Simulation summary

At the r2SCAN+rVV10 level, the (010) facet of NaGaBr₄ (sodium tetrabromogallate) (Pnma, no. 62) (outermost layer half a layer of Br, subsurface NaGaBr₂, from the bulk band edges) shows a surface ionisation energy of 7.6 eV. At the hybrid DFT (HSE06) level, the (100) surface of RuP3 (P-1) (ending in P over 2 P, from the bulk band edges) shows a surface ionisation energy of 5.7 eV. According to DFT (r2SCAN), the (001) Ho(TeO₃)Cl surface (Pnma, no. 62) (outermost layer Cl, subsurface O, from the bulk band edges) (remark: 4f levels left out) has a surface ionisation energy of 7.2 eV. At the r2SCAN+rVV10 level, the (100) α-tin(II) sulfide surface shows a surface ionisation energy of 4.6 eV. Experiment gives it a surface ionisation energy of 4.71 eV (single crystal, (100) face, XPS valence band edge and secondary electron cutoff). At the hybrid DFT (HSE06) level, the (001) surface of C4H3KN2O4 (C2/c) (ending in H over CO, from the bulk band edges) shows a surface ionisation energy of 6.6 eV. According to DFT (LDA), the (001) facet of calcium vanadium nitride (Ca₃VN₃) (Cmcm, no. 63) (film 7.5 angstroms in thickness) has a surface ionisation energy of 2.4 eV. According to DFT (LDA), an atomically thin sheet of Sc₂Se₃ (scandium(III) selenide) (parallel-stacked bilayer, Se on top of Se) has an ionisation energy of 6.5 eV. At the r2SCAN+rVV10 level, the (100) NaNbSiO₅ surface (P2₁/c, no. 14) shows a surface ionisation energy of 6.5 eV. At the hybrid DFT (HSE06) level, the (010) surface of Sc4GaN5 (Immm) (8.9 Å film) shows a surface ionisation energy of 4.3 eV. According to r2SCAN+rVV10, the (110) facet of silver mercury aluminum telluride (AgHg₂AlTe₄) (I-42m, no. 121) (outermost layer Te, subsurface 2 Hg, from the bulk band edges) has a surface ionisation energy of 5.3 eV. According to DFT (r2SCAN), the (101) facet of lithium gadolinium chloride (LiGdCl₄) (I4₁/a, no. 88) (outermost layer Cl, subsurface Li, from the bulk band edges) has a surface ionisation energy of 8.1 eV. At the hybrid DFT (HSE06) level, the (11-20) β-beryllium nitride surface (outermost layer Be₃N₂, subsurface Be₃N₂, from the bulk band edges) shows a surface ionisation energy of 6.2 eV. According to hybrid DFT (HSE06), the (102) InSbS₃ surface (Pnma, no. 62) (outermost layer S, subsurface InSbS, from the bulk band edges) has a surface ionisation energy of 6.5 eV.